Simulation summary

[r²SCAN] tetragonal CsSnI₃: ΔHf = -1.06 eV per atom
[r2SCAN+rVV10] AuGaO2 (P63/mmc): mass density = 10.42 g cm⁻³, energy relative to competing phases = 3 meV per atom, cohesive energy Ec = 4.51 eV per atom
[GGA-PBE] tetragonal Ti₄Mo₃Zn (P4mm, tetragonal): volume = 16.1 Å3/atom
[r²SCAN] orthorhombic BaNi₂Ge₂ (Pnma, orthorhombic): magnetic moment per atom = 0.00 μB/atom
[r²SCAN] monoclinic Sr₂GaGeN (P2₁/m, monoclinic): conduction-band effective mass = 0.56 m0
[GGA-PBEsol] beta-W-type Nb₃In: density of states within about 0.4 eV of the Fermi energy = 1.327 states/eV per atom, highest Γ-point phonon frequency of the simulation cell = 199.8 cm-1
[r²SCAN] L12 VRh₃: volume = 13.4 Å3/atom [expt.: volume = 13.55 Å³/atom (diffraction)]
[r2SCAN+rVV10] monoclinic In₂Te₃Se₂ (C2/m, monoclinic): volume = 33.0 Å3/atom
[r2SCAN+rVV10, harmonic] monoclinic PdSeCl (C2/m, monoclinic): r2SCAN-calculated lowest optical vibrational frequency at Γ (minus sign for imaginary modes) = 46 cm-1, highest optical phonon frequency at the Gamma point calculated with r2SCAN without LO/TO splitting = 292 cm-1, DFT (r2SCAN) frequency of the lowest-lying period-doubling lattice mode (imaginary taken as negative) = 17 cm-1, most negative vibrational frequency with the r2SCAN meta-GGA (0 if all frequencies are real) = 0 cm-1, r²SCAN maximum phonon frequency ω_max = 295 cm-1, mean phonon wavenumber at the r²SCAN level = 168 cm-1
[GGA-PBE] monoclinic SiPN₃ (Cc, monoclinic): magnetic moment per atom = 0.00 μB/atom
[SevenNet-0 (machine-learned potential)] monoclinic In₂AlNSb₂ (Cm, monoclinic) (remark: doubtful: it relaxed to a cell whose proportions differ from the given one's by over 8%; without LO-TO splitting): top zone-centre optical mode = 580 cm-1
[r²SCAN] cubic Li₁₂BaSn (Fm-3c, cubic): magnetic moment per atom = 0.12 μB/atom
[r2SCAN+D4] monoclinic ZnWO₂Cl₄ (Cm, monoclinic): volume = 22.3 Å3/atom
[r²SCAN] ZnBe2S3 (Cc): magnetic moment per atom = 0.00 μB/atom
[HSE06@PBE] orthorhombic In₂AlP₃ (Imm2, orthorhombic): theoretical E_gap = 2.12 eV
[r²SCAN] Chevrel phase InMo₆Se₈ (R-3, rhombohedral): mass density = 6.74 g cm⁻³, energy relative to competing phases = 32 meV per atom, cohesive energy Ec = 4.34 eV per atom, electronic density of states at the Fermi level N(EF) = 0.63 per eV per atom
[PET-OMAD-S (machine-learned potential)] hexagonal LiBaAs (P6₃/mmc, hexagonal): bulk modulus B0 = 36 GPa
[HSE06 (with r2SCAN's spin-orbit coupling added)] monoclinic InGa₂Se₃ (Cm, monoclinic), gap: HSE06, wavelength: 589, thickness: 500: theoretical Eg (with SOC) = 1.48 eV, theoretical band gap indirectness with SOC (E_dir − Eg) = 0.00 eV
[PET-OMAD, quasi-harmonic to first order (on a structure that the potential relaxed and DFT didn't)] cubic Ti₂WRe (Fm-3m, cubic): orientationally averaged coefficient of linear thermal expansion α at room temperature from a machine-learned interatomic potential = 7.4 ppm/°C, mean linear thermal expansion coefficient from 300 to 1000 K predicted by a machine-learning potential = 7.7 ppm/°C, Grüneisen parameter γ at room temperature (MLIP) = 1.69, a-axis CTE at room temperature (MLIP) = 7.4 ppm/°C, b-axis CTE at room temperature (ML potential) = 7.4 ppm/°C, thermal expansion coefficient along the c axis at room temperature from a machine-learned potential = 7.4 ppm/°C
[r²SCAN] monoclinic LaP₃O₉ (C2/c, monoclinic): high-frequency relative permittivity = 2.65, frequency of the softest optical mode at the Brillouin-zone center = 5 cm-1, highest zone-centre vibrational frequency including the LO shift = 1349 cm-1
[SevenNet-0+D3(BJ) (machine-learned potential)] SnS₂, two-dimensional crystal, two layers, turned 180°, S over Sn: adhesion energy between the two layers = 0.266 J/m^2
[GGA-PBEsol] tetragonal ZrNbCo₂Sn₂ (P-4m2, tetragonal): mass density = 8.36 g cm⁻³, electronic density of states at the Fermi level N(EF) = 1.38 per eV per atom
[HSE] Na2NiBr4 (Cmmm): theoretical E_gap = 3.70 eV
[GGA-PBEsol] Al₂O₃, (0001) thin film, about 9 Å thick, with Ga for the outermost Al: average nearest-neighbor distance ⟨dNN⟩ = 1.821 Å, geometric thickness (center to center of the outermost atoms) = 6.894 Å, nearest-neighbour separation between a substitutional atom and the host film = 1.764 Å
[HSE] orthorhombic Cs₂Te₃ (Cmc2₁, orthorhombic): theoretical Eg (direct) = 1.26 eV
[r²SCAN] cubic Co₂FeAl (Fm-3m, cubic): ΔHf = -0.39 eV per atom [expt.: Co2FeAl (alloy, Pm-3m): formation enthalpy = -90 kJ/mol, or -0.2332 eV/atom (298 K, high-temperature direct synthesis calorimetry)]
[PET-OMAD-S (machine-learned potential)] tetragonal MoTaCN (P4/mmm, tetragonal): ΔHf = -0.49 eV per atom
[SCAN] rock-salt BaO (Fm-3m): conduction-band effective mass = 0.47 m0 [expt.: BaO (phase not stated): electron mass = 0.59 m_e (600 K, Hall mobility)]
[DD-r2SCANH] scheelite-type LiScF₄: excess of the smallest direct bandgap over the fundamental bandgap at the DD-r2SCANH level = 0.07 eV
[Boltzmann equation in r2SCAN] orthorhombic LiZnVO₄ (Cmcm, orthorhombic), temperature: 300: directionally averaged lattice contribution to the thermal conductivity at room temperature (DFT, r2SCAN) = 4.3 W/(m K), lowest directional κL at room temperature (r2SCAN, phonon BTE) = 3.98 W/(m K), lattice thermal conductivity anisotropy ratio κ_max/κ_min at room temperature (BTE, r2SCAN) = 1.14, mean relative phonon linewidth at room temperature (BTE, r2SCAN) = 5.5 %, coherence fraction κC/(κP + κC) at room temperature from r2SCAN BTE calculations = 12 %
[r²SCAN] orthorhombic RhPtB (Fdd2, orthorhombic): magnetic moment per atom = 0.00 μB/atom
[r²SCAN] rhombohedral ZnSb₆O₁₃ (R3, rhombohedral): magnetic moment per atom = 0.00 μB/atom